First-principles data

[r²SCAN+rVV10] orthorhombic Cs2Se3S2 [No. 36]: volume per atom = 31.7 Å3/atom
[optB86b-vdW] hexagonal close-packed osmium, ε_biax = -0.8% in the (0001) plane: volume per atom = 14.0 Å3/atom; vs experiment: unstrained Os (P63/mmc): volume 13.99 Å³/atom (diffraction)
[r²SCAN+rVV10] orthorhombic Ba4NI5 [No. 23]: volume per atom = 44.8 Å3/atom
[DFT-LDA] cubic PdHfSi [No. 216]: volume per atom = 17.7 Å3/atom; vs experiment: PdHfSi (Pnma): volume 16.05 Å³/atom (diffraction)
[PET-OMAD-S (machine-learned potential)] cubic Rh2Sr [No. 227]: volume per atom = 18.4 Å3/atom
[r²SCAN] KPt2B [I4/mmm]: volume per atom = 22.1 Å3/atom
[r²SCAN] triclinic NbRbIF5 [No. 1]: volume per atom = 24.5 Å3/atom
[r²SCAN] rhombohedral HfPbBa2O6 [No. 148]: volume per atom = 15.1 Å3/atom
[GGA-PBEsol] BaMg2As2 [C2/m]: volume per atom = 26.4 Å3/atom
[r²SCAN] NbW2 [I4/mmm]: volume per atom = 16.5 Å3/atom
[r²SCAN+rVV10] orthorhombic La2PbS4 [No. 17]: volume per atom = 24.1 Å3/atom
[r²SCAN] α-alumina: volume per atom = 8.5 Å3/atom; vs experiment: volume 8.47 Å³/atom (300 K, diffraction)
[GGA-PBE] rhombohedral TiZrN2 [No. 160]: volume per atom = 13.7 Å3/atom
[SevenNet-l3i5 (machine-learned potential)] tetragonal Th3Si2 [No. 127], ε_biax = -2% in the (100) plane: volume per atom = 25.1 Å3/atom; vs experiment: unstrained Th3Si2 (P4/mbm): volume 25.50 Å³/atom (diffraction)
[GGA-PBEsol] hexagonal KAs4O6I [No. 191]: volume per atom = 18.5 Å3/atom; vs experiment: volume 18.45 Å³/atom (diffraction)
[r²SCAN+rVV10] Si5C7 [Amm2], at 1 GPa: volume per atom = 12.9 Å3/atom
[r²SCAN+U] monoclinic CoCuRbF7 [No. 4]: volume per atom = 13.6 Å3/atom
[r²SCAN] ScAl2N3 [Cmc21]: volume per atom = 11.5 Å3/atom
[r²SCAN] orthorhombic VBe2O3F3 [No. 24]: volume per atom = 14.7 Å3/atom
[r²SCAN] orthorhombic ScY7O12 [No. 24]: volume per atom = 14.5 Å3/atom
[GGA-PBE] rhombohedral RhPS [No. 146]: volume per atom = 15.3 Å3/atom
[GGA-PBEsol] rhombohedral Ta2MgBaO6 [No. 146]: volume per atom = 12.6 Å3/atom
[GGA-PBE] orthorhombic Sn3PbRhCs [No. 42]: volume per atom = 33.5 Å3/atom
[r²SCAN] orthorhombic Sn2La [No. 65]: volume per atom = 29.7 Å3/atom
[DFT-LDA] antifluorite potassium sulfide: volume per atom = 31.1 Å3/atom; vs experiment: volume 33.65 Å³/atom (diffraction)
[r²SCAN] rhombohedral Ba3NaSbO6 [No. 167]: volume per atom = 16.6 Å3/atom
[PET-OMat-S (machine-learned potential)] TaCrP8 [C2]: volume per atom = 16.1 Å3/atom
[MS2] half-Heusler titanium nickel tin, under 5 GPa pressure: volume per atom = 16.4 Å3/atom; vs experiment: TiNiSn (F-43m) at ambient pressure: volume 17.44 Å³/atom (diffraction)
[r²SCAN+U] triclinic Re3MnLiO12 [No. 1]: volume per atom = 21.3 Å3/atom
[r²SCAN] K2CoP2 [Cmcm]: volume per atom = 24.5 Å3/atom
[r²SCAN+rVV10] monoclinic Li3B4N5 [No. 8]: volume per atom = 8.8 Å3/atom
[HSE06+D3] orthorhombic AgTlS [No. 62]: volume per atom = 21.4 Å3/atom